{"compound": "tetragonal Al2SiZr", "space_group": "I-4m2", "method": "RPA@r²SCAN", "formation energy from the elements [eV atom⁻¹]": -0.45}
{"compound": "amorphous Ta2O5", "system": "Cu on Ta's site, mean over sites", "method": "HSE06 hybrid DFT", "remark": "this method failed its lab check; a learned potential made the glass", "triple acceptor level (2−/3−) above E_v [eV]": 1.62, "triple acceptor level (2−/3−) below E_c [eV]": 3.26, "transition level (3−/4−) above E_v [eV]": 4.09, "transition level (3−/4−) below E_c [eV]": 0.79, "transition level (1−/3−) above E_v [eV]": 1.94, "transition level (1−/3−) below E_c [eV]": 2.94}
{"compound": "tetragonal CeO2PrTe", "space_group": "I4mm", "method": "r²SCAN shifted to the HSE06 gap", "remark": "4f levels left out", "calculated offset of the absorption onset above the band gap [eV]": 0.40, "photon energy at which the direct absorption coefficient reaches 10 μm⁻¹ [eV]": 3.04, "absorption coefficient at 589 nm from direct transitions [per μm]": 0.00, "maximum theoretical PV efficiency for a 0.5-micrometer-thick absorber (direct absorption only) [%]": 5.3}
{"compound": "a-WO3", "system": "silver interstitial defect (Ag_{i}), site-to-site average", "method": "HSE06 hybrid DFT", "remark": "this method missed its lab check; a learned potential made the glass; often inside a band", "vertical transition level (+1 → +2) relative to the valence band maximum [eV]": -0.17, "vertical charge transition level below the CBM, charge +1 to +2 [eV]": 3.91}
{"compound": "tetragonal Ag8CrCu8Ge7Hg8S32", "space_group": "I-4", "method": "r2SCAN meta-GGA", "G [GPa]": 21, "modulus of elasticity [GPa]": 58}
{"compound": "triclinic BiO5Y2", "space_group": "P-1", "method": "r²SCAN+rVV10", "density ρ [g/cc]": 6.75, "formation energy with respect to competing phases [meV/atom]": 25}
{"compound": "monoclinic Fe3Ir4W2", "space_group": "C2/m", "method": "r2SCAN meta-GGA", "W 5d projected DOS at the Fermi level (states/eV per W atom)": 0.58, "Fe 3d projected DOS at the Fermi level (states/eV per Fe atom)": 0.72, "Ir 5d projected DOS at the Fermi level (states/eV per Ir atom)": 0.46}
{"compound": "tetragonal CdCu2F8", "space_group": "I422", "method": "r²SCAN shifted to the HSE06 gap", "photon energy at which the direct absorption coefficient reaches 1 μm⁻¹ [eV]": 3.84, "calculated offset of the absorption onset above the band gap [eV]": 0.13, "photon energy at which the direct absorption coefficient reaches 10 μm⁻¹ [eV]": 4.04, "absorption coefficient at 589 nm from direct transitions [per μm]": 0.00, "maximum theoretical PV efficiency for a 0.5-micrometer-thick absorber (direct absorption only) [%]": 0.2}
{"compound": "CdHgZn2Te4", "space_group": "Cm", "method": "GGA-PBEsol", "lowest optical-branch frequency at the BZ center (negative for an imaginary mode) [cm-1]": 24.50}
{"compound": "CdGa2SiAs4", "space_group": "I-42m", "method": "HSE06 hybrid DFT", "calculated E_gap [eV]": 1.15}
{"compound": "hexagonal AlMg4Rh2Si", "space_group": "P-6m2", "method": "r2SCAN meta-GGA", "interband imaginary permittivity ε″ at 3 eV": 11, "interband imaginary permittivity ε″ at 5 eV": 5.5}
{"compound": "tetragonal BeCaCdF4O4S", "space_group": "I-4m2", "method": "a hybrid's calculation of manganese's light (HSE06 ΔSCF on r²SCAN+U's structure, scaled to measurement)", "emission energy E_em of Mn²⁺ [eV]": 2.64}